DFT results

hexagonal Ir3Ni (P-6m2)
functional: LDA
density of states within about 0.2 eV of the Fermi level: 1.324 states/eV per atom
mean Fermi velocity: 3.519 10⁵ m/s

NiAs-type palladium monotelluride, -1.2% uniaxial deformation along [0001]
functional: r²SCAN
density of states within about 0.2 eV of the Fermi level: 0.486 states/eV per atom
mean Fermi velocity: 6.020 10⁵ m/s
Drude plasma energy (mean over directions): 5.813 eV
Drude plasma energy (in the basal plane): 5.280 eV
Drude plasma energy (along c): 6.754 eV
resistivity times mean free path, ρλ (mean over directions): 9.755 10⁻¹⁶ Ω m²

cubic mercury(II) phosphide (Hg3P2) (Pn-3m)
functional: r²SCAN
density of states within about 0.2 eV of the Fermi level: 0.331 states/eV per atom

delta-hafnium nitride, (110) biaxial strain, ε_∥ = +2.4%, ε_⊥ = 0
functional: r²SCAN
density of states within about 0.2 eV of the Fermi level: 0.313 states/eV per atom
mean Fermi velocity: 10.57 10⁵ m/s
Drude plasma energy (mean over directions): 8.952 eV
resistivity times mean free path, ρλ (mean over directions): 6.862 10⁻¹⁶ Ω m²
energy relative to the unstrained cell: 26.13 meV/atom
mean in-plane stress, positive in tension: 14.17 GPa
expt.: HfN (Fm-3m): plasma energy = 8.01 eV (film, 295 K, Drude-Lorentz fit to published optical spectra)

tetragonal iridium oxide (IrO2) (P4_2/mnm)
functional: MS2
density of states within about 0.2 eV of the Fermi level: 0.484 states/eV per atom

tetragonal AlP4Sb3 (P-4m2), at the lattice parameters of In3AlP4
functional: PBE
density of states within about 0.2 eV of the Fermi level: 0.424 states/eV per atom

trigonal CaSb2Zn2 (P-3m1), at 1.5 GPa
functional: TPSS
density of states within about 0.2 eV of the Fermi level: 0.033 states/eV per atom

tetragonal titanium aluminide (TiAl) (I4_1/amd)
functional: rev-vdW-DF2
remark: doubtful: the average over energy may be far from the value at the Fermi level itself, and can even change the other way
density of states within about 0.2 eV of the Fermi level: 0.609 states/eV per atom

tetragonal LaNi2Si2 (I4/mmm), at the lattice parameters of LaNi2P2
functional: PBE
density of states within about 0.2 eV of the Fermi level: 0.786 states/eV per atom

Ta4NbN5 (P-6m2)
functional: LDA
density of states within about 0.2 eV of the Fermi level: 0.043 states/eV per atom

hexagonal PbPd4Zn (P-6m2)
functional: optB88-vdW
density of states within about 0.2 eV of the Fermi level: 0.393 states/eV per atom

monoclinic gallium(III) selenide (Ga2Se3) (C2/m)
functional: r²SCAN
density of states within about 0.2 eV of the Fermi level: 0.086 states/eV per atom